Calculated properties

formula & system & theory & volume [Å^3/atom] & experiment \\
\hline
chalcostibite CuSbS2 & +1.2% biaxial strain in the (100) plane & PBEsol & 20.3 & unstrained CuSbS2 (Pnma): volume = 20.70 Å³/atom (diffraction) \\